Simulation summary

Heusler ScPd$_2$In [Fm$\bar{3}$m], wavelength: 633, thickness: 10
functional: GGA-PBEsol
lowest principal plasma energy: 5.76 eV
R at 633 nm: 39 %
−ε$_1$/ε$_2$ at 633 nm: 0.21
L*: 66
CIE a*: 0.00
colour coordinate b*: -1

SnSi5N8 [Pm]
functional: GGA-PBEsol
ε(0): 9.6

Na6Si2O7 [P1]
functional: r²SCAN
calculated density: 2.66 g/cm^3
ΔE vs. competing phases: 36 meV atom⁻¹

orthorhombic sodium hydroxide (NaOH) [Pmn2$_1$]
functional: r2SCAN, of the electrons alone, at long wavelengths
refractive index (RI): 1.473
birefringence: 0.014
observed: NaOH (orthorhombic, Cmcm): refractive index = 1.47 (at 589 nm, middle principal value)

cubic V$_6$BeSn [Pm$\bar{3}$]
functional: GGA-PBE
atomic volume: 13.9 Å³ per atom

monoclinic Ir$_2$SbAsTe$_2$ [Pc]
functional: r²SCAN
shear modulus μ: 92.4 GPa

tetragonal RaBaCu$_4$As$_4$ [P4/mmm]
functional: r²SCAN
total solar absorptance of a smooth, flat surface: 52 %
−ε$_1$/ε$_2$ at 555 nm: 0.00
R at 555 nm: 36 %
visible light transmittance of a film 10 nm thick: 58 %
reflectance difference between polarizations at 555 nm: 44 points

LiNbO3-type lead nickelate
functional: r2SCAN+U+rVV10
site magnetic moment (max.): 1.67 μ_B
μ$_{0M}$: 0.00 T
magnetic energy difference ΔE = E$_{other}$ − E$_{FM}$ (lowest-energy other order): -48 meV per magnetic atom

tetragonal NpCoB$_4$ [P4/mmm]
functional: r²SCAN
ΔE vs. competing phases: -32 meV atom⁻¹
Fermi-level density of states: 0.26 per eV per atom

orthorhombic Y$_2$Cu$_2$O$_5$ [Pnn2], bands: r2scan, kelvin: 600
functional: r2SCAN+DMFT on the frontier bands at 600 K, paramagnetic
PM-phase bandgap E$_g$ with the frontier bands treated in DMFT: 3.2 eV
paramagnetic-state persistent on-site moment (one Cartesian component) from dynamical mean-field theory on the frontier bands: 1 μ_B
instantaneous local magnetic moment along one axis from DMFT on the frontier bands: 1 μ_B

hexagonal Zr$_2$CN [P$\bar{6}$m2]
functional: GGA-PBEsol
cell parameter a: 3.214 Å
cell length c: 10.98 Å
calculated density: 7.051 g/cm^3
mean NN distance: 2.283 Å
average distance between Zr and its 6 nearest neighbours: 2.308 Å

As2 Lu1 P3 [P21/m], gap: G0W0, wavelength: 1064, thickness: 500
functional: r2SCAN with independent particles and G0W0's gap
spread in the absorption edge across light polarizations: 0.39 eV
photovoltaic efficiency limit for an absorber thickness of 500 nm: 12.5 %
electronic contribution to the relative permittivity at the independent-particle level: 12.52

tetragonal tungsten trioxide (WO$_3$) [I4mm]
functional: r2SCAN+D4
magnetic moment per atom: 0.00 μB per atom

tetragonal MgCuGe [P4/nmm]
functional: r²SCAN
lowest principal plasma energy: 4.82 eV
total solar absorptance of a smooth, flat surface: 40 %
−ε$_1$/ε$_2$ at 633 nm: 0.38
R at 633 nm: 56 %

Ni3Si [Pm-3m], +0.8% uniaxial strain along [111]
functional: GGA-PBEsol
remark: doubtful
resistivity ρ at 300 K: 37.3 micro-ohm cm
observed: unstrained Ni3Si (Pm-3m): resistivity = 90 μΩ cm (295 K, upper end of the range 80–90 quoted in a review's table)

cubic cadmium telluride [F$\bar{4}$3m], (001) plane strained biaxially by +3%, remaining dimensions unchanged
functional: r²SCAN
E$_{strain}$: 14.76 meV atom⁻¹
average in-plane normal stress (+ tensile, − compressive): 2.275 GPa

tetragonal HfTaC$_2$ [P4/nmm]
functional: GGA-PBEsol
resistivity ρ at 300 K: 22.4 micro-ohm cm

tetragonal LiNbN$_2$ [I4$_1$md]
functional: r2SCAN+rVV10
ΔE$_f$: -1.16 eV atom⁻¹

antifluorite Na2S [Fm-3m], +2% biaxial strain in the (001) plane
functional: GGA-PBEsol
longitudinal wave velocity of the polycrystalline aggregate: 5.205 km/s
polycrystalline shear wave velocity: 3.098 km/s
Θ$_D$ (elastic): 356.4 K

orthorhombic WAl$_3$B$_8$ [Cmmm]
functional: r²SCAN
magnetic moment per atom: 0.00 μB per atom

GeSi2O6 [C2]
functional: r2SCAN, of the electrons alone, at long wavelengths
refractive index (RI): 1.595
birefringence: 0.018

ε-HfH2 [I4/mmm], -0.8% biaxial strain in the (001) plane
functional: r²SCAN
in-plane ρλ product: 19.09 10⁻¹⁶ Ω m²
c-axis resistivity scaling figure of merit (ρ$_{0λ}$): 17.85 10⁻¹⁶ Ω m²
E$_{strain}$: 0.805 meV atom⁻¹
average in-plane normal stress (+ tensile, − compressive): -1.710 GPa

tetragonal AcBiO$_2$Te [I4mm]
functional: r2SCAN+rVV10
magnetic moment per atom: 0.00 μB per atom

MgAgAs-type YAuPb(110)
functional: r2SCAN+rVV10
E$_{surf}$: 1.35 J/m²

monoclinic Mo$_5$O$_{14}$Cl$_2$ [Pc]
functional: r2SCAN+rVV10
calculated density: 4.10 g/cm^3
ΔE vs. competing phases: 19 meV atom⁻¹
cohesion energy: 5.43 eV atom⁻¹

rhombohedral Sr$_3$Fe$_4$O$_8$Cl$_2$ [R$\bar{3}$]
functional: GGA-PBE
magnetic moment per atom: 0.00 μB per atom

tetragonal SrPt$_3$P [I4mm]
functional: GGA-PBEsol
magnetic moment per atom: 0.00 μB per atom

NaVO2 [R-3m]
functional: r²SCAN
calculated density: 4.26 g/cm^3

rhombohedral LaLuAl$_2$O$_6$ [R32], under biaxial strain of -2.4% in the (0001) plane
functional: GGA-PBE
remark: doubtful
m$_h$* (harmonic average over directions): 1.725 m₀

K2PbO2 [P-1]
functional: strained cells' levels (r2SCAN, without spin-orbit coupling)
hole deformation potential Ξ$_h$: 1.4 eV

trigonal SrMg$_2$As$_2$ [P$\bar{3}$m1], at the lattice parameters of SrCd$_2$As$_2$
functional: GGA-PBEsol
mean NN distance: 2.791 Å
average of the 4 shortest interatomic distances from the Mg site: 2.697 Å

trigonal lanthanum oxyselenide (La$_2$O$_2$Se) [P$\bar{3}$m1]
functional: PET-OMAD-S (machine-learned potential)
Θ$_D$ (elastic): 296.3 K